First-principles data

According to r2SCAN, W2Rh3Pt3 (space group Pm) has a ρλ along the worst axis of 15.8 ×10⁻¹⁶ Ω m².
According to r²SCAN+rVV10, CdInPSe (space group R3m) (absolute temperature 300 K) has a cubic anharmonic force as a percentage of the harmonic force at classical thermal displacements of 20, a % of heat-carrying phonon scattering from 4ph processes of 23 and a 100 × κC/(κP + κC) of 1.
At the r2SCAN level, Mn3Co3Ga2 (space group Pmmm) shows a density of 7.82 g/cm^3, a decomposition energy ΔEd (compound minus competing phases) of 41 meV atom⁻¹, a cohesive energy (E_coh) of 3.90 eV per atom and a density of states at the Fermi level of 0.53 per eV per atom.
According to r²SCAN+rVV10, Ge2S3 (space group Pnma) has an electron effective mass m* of 0.66 m₀.
According to r2SCAN, Ag6ZnSn (space group P-1) has a ⟨q_Bader⟩(Ag) of -0.10 e, a ⟨q_Bader⟩(Zn) of 0.31 e and a ⟨q_Bader⟩(Sn) of 0.31 e.
According to HSE06, Sr4Hf3SnO12 (space group P-1) has a theoretical energy gap of 5.93 eV.
According to HSE06, Ca2GdRuO6 (space group P21/c) has a theoretical energy gap of 2.49 eV.
At the HSE06 level, Ba2Sr4TiO8 (space group I4/mmm) shows a theoretical energy gap of 3.99 eV.
At the r2SCAN level, SrSnO3 (space group C2221) shows an average volume per atom of 14.2 A^3/atom. In the lab, SrSnO3 (Pnma) shows a volume of 13.07 Å³/atom (diffraction).
According to r²SCAN+rVV10, cubic ZnS(111)A on a trigonal SnSe2(0001) substrate has a work of separation W_sep of 0.409 J m⁻², a shortest interatomic distance across the interface of 2.78 angstrom and a potential step due to the interface dipole of 0.171 eV.
According to r2SCAN, HgZnSe2 (space group Pna21) has a shear modulus of 20 GPa and an elastic modulus of 54 GPa.
At the r²SCAN+rVV10 level, BaSr2CaSb2O (space group I4mm) (absolute temperature 600 K) shows a frequency below which phonons contribute 50% of κL in 100 nm grains of 48 cm⁻¹ and a frequency below which phonons contribute 90% of κL in 100 nm grains of 148 cm⁻¹.
At the r²SCAN+rVV10 shifted to the HSE06 gap level, Bi2HgO4 (space group C2/m) shows a refractive index along c* at a wavelength of 589 nm of 2.41, a refractive index na at 589 nm of 2.55 and a refractive index n along [010] at λ = 589 nm of 2.57.
According to r²SCAN with HSE06 band edges, a native O interstitial in Ag2Ti4O9 (space group C2/m) (remark: further charges may be stable) has an unpaired-electron count n_unp at a net charge of +1 of 1, an unpaired-electron count n_unp at a net charge of 0 of 0.00 and an unpaired-electron count n_unp at a net charge of -2 of 0.00.
According to r²SCAN with HSE06 band edges, Y-site Mg in Y6SeO12 (space group R-3) (remark: further charges may be stable) has a trap level Et − Ev (+/-) of 1.16 eV and a trap depth Ec − Et (+/-) of 2.75 eV.
According to r2SCAN, Sr3N2 (space group P-3m1) has a density of 3.818 g/cm^3, an average distance from each atom to its closest neighbor of 2.554 angstrom, an a of 3.889 angstrom, a c of 9.660 angstrom and an average distance from the Sr site to its first coordination shell of 2.652 angstrom.
At the HSE06 level, Eu2ZnVO2S2 (space group P3m1) shows a theoretical minimum direct band gap of 1.12 eV.
At the r²SCAN+rVV10 level, La4SiPBr2 (space group P2/m) shows a density of states at the Fermi level of 0.48 per eV per atom.
According to r²SCAN+rVV10, Pm-3m AuZn(110) on C2/m Ga2O3(100) has a shortest interatomic distance across the interface of 2.20 angstrom and a potential step due to the interface dipole of 0.54 eV.
At the r²SCAN+rVV10 level, the Ag(001)/W2C(111) interface shows a work of separation W_sep of 2.35 J m⁻², an adhesion work (no more than twice the surface energy of the metal) of 2.35 J m⁻², an equilibrium wetting angle θeq of 36 deg and a metal–substrate distance of 1.82 angstrom.
At the TASK level, a nanosheet of Hf2SSe3 (space group P21/m) (thickness 1 layer) shows a conduction band minimum below the vacuum level of 4.52 eV.
At the r²SCAN with spin–orbit coupling level, free carriers (electrons) in ZrGeO4 (space group I41/amd) shows a Seebeck coefficient at 900 K and a carrier concentration of 1e+18 cm⁻³ of -693 μV/K, a Seebeck coefficient at 900 K and a carrier concentration of 1e+19 cm⁻³ of -496 μV/K, a Seebeck coefficient at 900 K and a carrier concentration of 1e+20 cm⁻³ of -311 μV/K and a Seebeck coefficient at 900 K and a carrier concentration of 1e+21 cm⁻³ of -180 μV/K.
According to r2SCAN, Sc4Ti3O12 (space group R-3) has a density of 4.23 g/cm^3 and a cohesive energy (E_coh) of 6.92 eV per atom.
According to HSE06, Cs2BiF6 (space group P-3m1) (remark: doubtful: the average over energy may be far from the value at the Fermi level itself, and can even change the other way) has a DOS within ~0.2 eV of EF of 0.543 states/eV per atom.